At the r²SCAN level, orthorhombic ScTaRh2Bi2 (Pmn21) shows an electric field gradient (EFG) Vzz at scandium nuclei of 1.33 ×10²¹ V/m², a (Vxx − Vyy)/Vzz at the Sc site of 0.12, a Sc NQCC (absolute value) of 7.09 MHz, a highest Sc NQR frequency of 1.52 MHz, an electric field gradient (EFG) Vzz at tantalum nuclei of -2.58 ×10²¹ V/m² and a (Vxx − Vyy)/Vzz at the Ta site of 0.90.
At the GGA-PBEsol level, ScCu2O4 (I41/a) shows a vt (polycrystal) of 3.195 km s⁻¹ and an elastic Debye temperature θD of 501.1 K.
According to HSE, C10H18I2O4Sn (C2/c) has a calculated energy band gap of 4.73 eV.
At the r2SCAN+rVV10 level, amorphous germanium-antimony-tellurium (25 at.% Ge, 25 at.% Sb and 50 at.% Te) (remark: a learned potential made the glass; this method failed its lab check; its conductivities tend to be low) shows an Allen–Feldman thermal conductivity κAF at T = 100 K of 0.151 W/(m·K), an Allen–Feldman thermal conductivity κAF at T = 150 K of 0.157 W/(m·K), an Allen–Feldman thermal conductivity κAF at T = 200 K of 0.159 W/(m·K), an Allen–Feldman thermal conductivity κAF at T = 250 K of 0.160 W/(m·K), an Allen–Feldman thermal conductivity κAF at T = 400 K of 0.161 W/(m·K) and an Allen–Feldman thermal conductivity κAF at T = 500 K of 0.162 W/(m·K).
According to HSE, the tellurium self-interstitial (Te_i) in trigonal BaGeTeO6 (P312) has a transition level ε(+4/+3) measured from the VBM of 1.58 eV, a transition level ε(+4/+3) measured down from the CBM of 3.45 eV, a transition level ε(+3/+2) measured from the VBM of 1.97 eV, a transition level ε(+3/+2) measured down from the CBM of 3.05 eV, a transition level ε(+2/+1) measured from the VBM of 2.45 eV and a transition level ε(+2/+1) measured down from the CBM of 2.58 eV.
According to r²SCAN, monoclinic Ca2Mg6Zn (C2/m) has an absorption cross section per particle volume (C_abs/V) for a small sphere immersed in water, 400 to 700 nm of 19 μm²/μm³ and an absorption cross section per particle volume (C_abs/V) for a small sphere immersed in water, 700 to 1350 nm of 2.5 μm²/μm³.
At the r²SCAN level, orthorhombic Y3InO6 (Cmc21) (remark: signs depend on the cell's orientation) shows a piezoelectric matrix element d15 (strain-charge form) of 4.7 pC/N, a piezoelectric matrix element d24 (strain-charge form) of 12.1 pC/N, a piezoelectric matrix element d31 (strain-charge form) of -3.6 pC/N, a piezoelectric matrix element d32 (strain-charge form) of 7.4 pC/N and a piezoelectric matrix element d33 (strain-charge form) of 0.7 pC/N.
At the r2SCAN+rVV10 level, orthorhombic C7H14Br2O3 (Pmn21) shows an electric field gradient (EFG) Vzz at bromine nuclei of 75.0 ×10²¹ V/m², a (Vxx − Vyy)/Vzz at the Br site of 0.09, a Br NQCC (absolute value) of 560 MHz and a highest Br NQR frequency of 280 MHz.
According to r²SCAN, tetragonal Mn3Ge5 (P-4n2) has a bulk modulus K of 69 GPa.
At the r2SCAN + SOC level, tetragonal CuIn2AsS2 (I-4m2) (remark: The undoped crystal's own electrons and holes change the coefficient by 10 μV/K or more up to 10¹⁹ per cm³ at 300 K, up to 10²⁰ at 600 K and up to 10²⁰ at 900 K, and the second set's often at heavier doping and lower temperature too. Those values, of which some even have their sign reversed, hang on the overlap, and on giving electrons and holes the same relaxation time. r2SCAN can close a real gap) shows a conductivity-to-relaxation-time ratio (undoped, a direction, 300 K) of 0.66 ×10¹⁸ per Ω m s, a conductivity-to-relaxation-time ratio (undoped, a direction, 600 K) of 1.9 ×10¹⁸ per Ω m s, a conductivity-to-relaxation-time ratio (undoped, a direction, 900 K) of 3.7 ×10¹⁸ per Ω m s, an intrinsic c-axis conductivity per unit relaxation time (σc/τ) at T = 600 K of 2.6 ×10¹⁸ per Ω m s and an intrinsic c-axis conductivity per unit relaxation time (σc/τ) at T = 900 K of 4.6 ×10¹⁸ per Ω m s.
At the r2SCAN+rVV10 level, Na2Sn2S3 (Cm) shows an effective mass of electrons in the layer plane of 0.87 m₀, a m*_DOS (electrons) of 1.9 m₀, a Nc at 300 K of 6.5e+19 cm^-3, an E_CB2 − E_CB1 of 0.41 eV, a mh* of 0.93 m₀ and a mh* (∥ layers) of 0.68 m₀.
At the r²SCAN level, a carbon-on-oxygen substitution (CO) in amorphous tin-oxygen (33.3 at.% Sn and 66.7 at.% O) (averaged over sites) (remark: the same calculation in HSE06 failed its lab check; a learned potential made the glass; only 1 of 6 sites gave a value) shows a transition level ε(+2/+1) measured from the VBM of 2.44 eV and a transition level ε(+1/0) measured from the VBM of 1.63 eV.
According to r2SCAN+rVV10, the CuGaSe2(110)/CuBr(110) interface has an interfacial work of separation of 0.66 J m-2, a d_min across the interface of 2.32 Å and an interfacial dipole of -0.04 eV.
According to GGA-PBEsol, cubic tantalum monoboride (Fm-3m) has a bulk modulus K of 269 GPa. Measurements on TaB (Cmcm) find a bulk modulus of 302 GPa (compression measurement).
At the r²SCAN level, orthorhombic TlAgS (Pnma) shows a band center of the strongest IR absorption of 208 1/cm, an infrared intensity IIR of the strongest IR-active phonon of 360 km/mol, an IR intensity summed over all modes of 1005 km/mol and an ωLO,max of 265 1/cm.
According to r2SCAN with HSE06 band edges, a chromium-on-copper substitution (CrCu) in hexagonal CuAuGa2O4 (P-6m2) has a ZPL for capture of a valence-band hole (initial charge state 0) of 0.78 eV, a relaxation energy E_rel (hole capture, initial charge 0) of 0.20 eV, an average vibrational quantum for hole capture by a center of charge 0 of 76 meV, a lower-bound estimate of the Huang–Rhys parameter S for hole trapping in charge state 0 of 2.6, a classical barrier ΔEb for non-radiative hole capture in the 0 charge state of 0.42 eV and a peak photon energy emitted if hole capture by the 0 charge state is radiative of 0.58 eV.